Calculated properties

Q: What does HISS give for orthorhombic Pt6Pd5Si (platinum palladium silicide) (No. 65) (lattice fixed to that of Pt6Ni5Si)?
A: The calculated band gap is 0.00 eV.

Q: What does r²SCAN give for tetragonal Zr-Cu-Zn compound Zr2CuZn (No. 123) (remark: metallic, and in good metals electrons carry most of the heat)?
A: The bulk over shear modulus is 4.77, the longitudinal sound speed is 4.57 km/s, the transverse sound speed is 1.85 km/s, the mean sound speed is 2.10 km/s, the Debye temperature is 239 K and the minimum lattice thermal conductivity is 0.67 W/(m K).

Q: What does HSE06 give for sulfur-site nitrogen in monoclinic Sr2Bi2O2S3 (No. 12) (Wyck. 4i, x/a = 0.37, y/b = 0, z/c = 0.29)?
A: The transition level above valence band (0/-1) is 0.34 eV and the transition level below conduction band (0/-1) is 1.74 eV.

Task: estimate the HSE06 result for wolframite-type nickel(II) molybdate (-1.2% uniaxial strain parallel to [100]) (remark: not the ground state).
Answer: longest distance from O to its first shell of neighbours 2.154 Å and mean transverse strain 0.370 %

Q: What does r²SCAN give for Cr3Si-type triniobium aluminide?
A: The calculated band gap is 0.00 eV.
As measured, Nb3Al (Pm-3n) has a band gap of 0 eV (a metal, no gap).

Q: What does PET-OMat-S (machine-learned potential) give for PdNiSn6 (P-1)?
A: The volume is 24.5 Å³ per atom.

Q: What does r²SCAN give for tetragonal V-Cr-Ni compound V5Cr4Ni (No. 123)?
A: The elastic constant (C11) is 271 GPa, the elastic constant (C12) is 77.9 GPa, the elastic constant (C13) is 80.7 GPa, the elastic constant (C33) is 281 GPa, the elastic constant (C44) is 46.9 GPa and the elastic constant (C66) is 55.9 GPa.

Q: What does r²SCAN give for cubic Fe-Co-Rh-Ga compound FeCoRhGa (No. 216)?
A: The site moments (Fe) is 3.20 μB, the site moments (Co) is 1.62 μB, the site moments (Rh) is 0.49 μB and the site moments (Ga) is -0.05 μB.

Task: estimate the r2SCAN with HSE06 band edges result for hydrogen at an interstitial site in wurtzite-stannite Ag2ZnSiS4 (in the growth regime where the defect forms most readily).
Answer: formation energy with Fermi level at valence band top (charge +1) 0.34 eV and formation energy with Fermi level at valence band top (charge -1) 3.46 eV

Q: What does r2SCAN+SOC give for electrons in Sr3Ga3Ge2SbO14 (P321)?
A: The Seebeck coefficient at 300 K (doping 1e+18 per cm³) is -372 μV/K, the Seebeck coefficient at 300 K (doping 1e+19 per cm³) is -185 μV/K and the Seebeck coefficient at 300 K (doping 1e+20 per cm³) is -55 μV/K.

Q: What does HSE06 give for cubic V-Ru-Cu-Zn compound VRuCuZn (No. 216) (remark: doubtful)?
A: The energy of formation is -0.14 eV per atom.

Task: estimate the r2SCAN+D4+SOC result for monoclinic InGa2P2Sb (010) (No. 8) (8.2-Å-thick slab).
Answer: calculated smallest direct gap 1.391 eV

Task: estimate the r2SCAN+rVV10 result for orthorhombic PbPtSe (lead platinum selenide) (No. 29).
Answer: bulk modulus 110 GPa

Q: What does r²SCAN give for orthorhombic Ru-Ga compound Ru5Ga6 (No. 71)?
A: The interband ε2 (0.5 eV) is 71, the interband ε2 (0.75 eV) is 30, the interband ε2 (1 eV) is 23, the interband ε2 (1.25 eV) is 24, the interband ε2 (1.5 eV) is 23 and the interband ε2 (2 eV) is 18.

Task: estimate the PBEsol result for ZrTiPd2Si4 (Pm).
Answer: lattice constant a 4.842 Å, lattice constant b 3.737 Å, lattice constant c 6.725 Å, density 6.335 g/cm³, mean distance to the nearest neighbour 2.474 Å and β of the conventional cell 90.31 °

Task: estimate the r²SCAN result for YMgNi2Ga2 (P-3m1).
Answer: mean Bader basin volume (Y) 16.3 Å³, mean Bader basin volume (Mg) 5.3 Å³, mean Bader basin volume (Ni) 18.8 Å³ and mean Bader basin volume (Ga) 20.2 Å³